- tetragonal CaZnPN (P4/nmm, no. 129), on the lattice of CaNiPN: PBEsol calculated band gap 0.0 eV
- tetragonal Ca2ZnSnN (P4/mmm, no. 123): HSE06 calculated band gap 0.0 eV
- ZnTe (P63mc), -1% biaxial strain in the (0001) plane: HSE06@PBE calculated band gap 2.1 eV; vs lab value: unstrained ZnTe (cubic, F-43m): band gap 2.26 eV (300 K)
- rhombohedral BaSn2Sb2 (R-3m, no. 166): HSE06 calculated band gap 0.1 eV
- tetragonal Ag2HgSiS4 (I-42m, no. 121): HSE06 calculated band gap 1.5 eV
- rock salt MgTe: HSE06 calculated band gap 1.0 eV; vs lab value: MgTe (zincblende, F-43m): band gap 3.4 eV (direct, low temperature)
- monoclinic BiScSe3 (P21/m, no. 11): HSE06 calculated band gap 1.5 eV
- D022 VAl3, +0.5% biaxial strain in the (110) plane: HSE06 calculated band gap 0.0 eV
- AlGa3As2Sb2 (C2): B3PW91 calculated band gap 1.5 eV
- orthorhombic Pb2SnS3 (Amm2, no. 38), -0.5% uniaxial strain along [001]: HSE06 calculated band gap 1.2 eV
- rhombohedral FrCeSe2 (R-3m, no. 166): HSE06 calculated band gap 2.9 eV
- orthorhombic W3O8 (Pbam, no. 55): r2SCAN calculated band gap 0.0 eV
- KHS3 (P21): HSE06 calculated band gap 2.8 eV
- InGa3N3Sb (Pm): LDA calculated band gap 0.0 eV
- InGaBP3 (P63mc): HSE06 calculated band gap 0.7 eV
- tetragonal ordered In0.25Ga0.75P0.5Sb0.5 (P-4m2, no. 115), -3% biaxial strain in the (001) plane, other dimensions held: HSE06 calculated band gap 1.0 eV
- FeTa3(PO4)6 (R3): HSE06 calculated band gap 4.6 eV
- monoclinic Tl3Pm2TmSe6 (C2/m, no. 12): r2SCAN+rVV10 (remark: 4f levels left out) calculated band gap 1.4 eV
- trigonal TlPbInBr6 (P-31c, no. 163): HSE06 calculated band gap 3.1 eV
- TlGeS3 (P-31m): HSE06+D3(BJ) calculated band gap 0.9 eV
- hexagonal Zr6CrSn2 (P-62m, no. 189): r2SCAN calculated band gap 0.0 eV
- monoclinic Sr2YTaO6 (P21/c, no. 14), at 4 GPa: HSE06 calculated band gap 5.5 eV; vs lab value: Sr2YTaO6 (P21/c) at ambient pressure: band gap 4.7 eV (powder, diffuse reflectance)
- monoclinic KPb2Cl5 (P21/c, no. 14), on the r2SCAN+rVV10 structure: HISS (remark: it relaxed far from the starting structure) calculated band gap 5.0 eV; vs lab value: band gap 4.79 eV (monoclinic)
- tetragonal HfPd5Si (P4/mmm, no. 123): HSE06 calculated band gap 0.0 eV